Crystal, Symmetry, System, Theory, Remark, Result, measured
SiN₁.₃₃₃ glass, -, point defect Pd_Si, HSE06 hybrid DFT, this method missed its lab check in oxides; a learned potential made the glass; often inside a band, "trap level σ over sites (vertical transition -2 → -3, energies from Ev) 0.66 eV", -
PdTe₂, Pnnm, -, r2SCAN+rVV10, -, plasma frequency ωp 4.16 eV; RMS Fermi velocity 5.90 ×10⁵ m/s; λ × ρ0 17.8 ×10⁻¹⁶ Ω m²; min. plasma freq. 3.60 eV; ħω_p (max) 4.55 eV; figure of merit ρλ along the optimal transport axis 14.4 ×10⁻¹⁶ Ω m², "PdTe2 (P-3m1): plasma energy = 4.5 eV (in the basal plane, 10 K, infrared reflectivity)"
BaDyFe₄O₇, P1, -, r2SCAN+U, without LO-TO splitting, highest-frequency Γ mode without LO–TO splitting 630 cm^-1, -
Ba₂MnZrS₅, Cmc2₁, -, r2SCAN+rVV10, -, magnitude of e²qQ/h at the Zr site 35.8 MHz; frequency of the uppermost Zr NQR line 10.3 MHz, -
TaNb₃N₄, Cm, -, rev-vdW-DF2, -, average DOS within approximately ±0.4 eV of the Fermi level 0.207 states/eV per atom, -
AgZn₂GaO₄, I4̄2m, point defect Ga_Zn, HSE06 hybrid DFT, further charges may be stable, (+1/0) charge transition level above the VBM 1.62 eV; (+1/0) charge transition level below the CBM 0.03 eV, -
K₂SiAs₂, Ibam, -, r2SCAN meta-GGA, -, r²SCAN bandgap excluding SOC 1.34 eV, -
LaHCl₂, R3m, -, r2SCAN+rVV10, -, hole effective mass in the ab plane 2.7 m₀; hole effective mass along the c axis 4.7 m₀, -